| formula | symmetry | case | method | remark | result | measured |
|---|---|---|---|---|---|---|
| CsCl-type GaRu | - | at 3 gigapascals | r²SCAN | - | electron-phonon mass enhancement parameter λ 0.447; mean free path of electrons at 300 K 6.378 nm | - |
| NbW | Cmme | - | GGA-PBEsol | - | electron-phonon mass enhancement parameter λ 0.327; mean free path of electrons at 300 K 12.13 nm | - |
| body-centered cubic Mo | - | - | GGA-PBEsol | - | electron-phonon mass enhancement parameter λ 0.431; mean free path of electrons at 300 K 12.71 nm | electron–phonon coupling constant 0.41 (bcc, by McMillan's formula, Coulomb pseudopotential taken as 0.13) |
| B2 PdCu | Pm-3m | - | GGA-PBEsol | - | electron-phonon mass enhancement parameter λ 0.114; mean free path of electrons at 300 K 27.39 nm | - |
| MoW7 | Pm-3 | - | GGA-PBEsol | - | electron-phonon mass enhancement parameter λ 0.274; mean free path of electrons at 300 K 10.95 nm | - |
| In3La | Pm-3m | +4.5% strain applied along the [110] axis | r²SCAN | - | electron-phonon mass enhancement parameter λ 0.523; mean free path of electrons at 300 K 7.617 nm | unstrained In3La (Pm-3m): electron–phonon coupling constant 0.44 (by McMillan's formula, from Tc and heat capacity) |
| Ru3Pt | Pmmm | lattice parameters set to PtCu3 values | GGA-PBEsol | - | electron-phonon mass enhancement parameter λ 0.453; mean free path of electrons at 300 K 7.655 nm | - |
| TiN | Fm-3m | on the lattice of TiC | r²SCAN | - | electron-phonon mass enhancement parameter λ 0.985; mean free path of electrons at 300 K 2.537 nm | - |
| B1 YS | - | - | r²SCAN | - | electron-phonon mass enhancement parameter λ 0.742; mean free path of electrons at 300 K 4.027 nm | - |
| fluorite-type CuAl2 | Fm-3m | - | r²SCAN | - | electron-phonon mass enhancement parameter λ 0.268; mean free path of electrons at 300 K 24.10 nm | - |
| AuCu3-type In3Y | - | - | GGA-PBEsol | - | electron-phonon mass enhancement parameter λ 0.473; mean free path of electrons at 300 K 9.609 nm | - |
| C15 V2Ta | Fd-3m | at 2 gigapascals | GGA-PBEsol | - | electron-phonon mass enhancement parameter λ 0.850; mean free path of electrons at 300 K 1.662 nm | - |
| MoW2Ta | F-43m | - | r²SCAN | - | electron-phonon mass enhancement parameter λ 0.206; mean free path of electrons at 300 K 20.97 nm | - |
| cubic LuH2 | - | at 2 gigapascals | GGA-PBEsol | - | electron-phonon mass enhancement parameter λ 0.267; mean free path of electrons at 300 K 12.05 nm | - |
| Pt | Fm-3m | +4.5% strain applied along the [110] axis | GGA-PBEsol | doubtful | electron-phonon mass enhancement parameter λ 0.578; mean free path of electrons at 300 K 6.136 nm | unstrained Pt (Fm-3m): electron–phonon coupling constant 0.6 (empirical, from tunnelling, Tc and specific heat) |
| AgCuTi2 | P4/mmm | - | GGA-PBEsol | doubtful | electron-phonon mass enhancement parameter λ 0.659 | - |
| rock-salt TiC | - | at 3 gigapascals | r²SCAN | doubtful | electron-phonon mass enhancement parameter λ 0.202 | - |
| fcc Ir | Fm-3m | +2.25% shear strain between [001] and [110] | GGA-PBEsol | - | electron-phonon mass enhancement parameter λ 0.404; mean free path of electrons at 300 K 8.976 nm | unstrained Ir (Fm-3m): electron–phonon coupling constant 0.34 (by McMillan's formula, from Tc and Debye temperature with mu* = 0.13) |
| LaZn | Pm-3m | lattice parameters set to MgLa values | GGA-PBEsol | - | electron-phonon mass enhancement parameter λ 0.797; mean free path of electrons at 300 K 2.475 nm | - |
| NbTa2CN2 | P-6m2 | - | GGA-PBEsol | doubtful | electron-phonon mass enhancement parameter λ 0.291 | - |
| shandite Sn2Rh3S2 | - | - | GGA-PBEsol | doubtful: the k-mesh, or the interpolation on it, may be too coarse | electron-phonon mass enhancement parameter λ 0.889; mean free path of electrons at 300 K 1.703 nm | - |
| C15 Zn2Zr | Fd-3m | - | GGA-PBEsol | - | electron-phonon mass enhancement parameter λ 0.731; mean free path of electrons at 300 K 1.775 nm | - |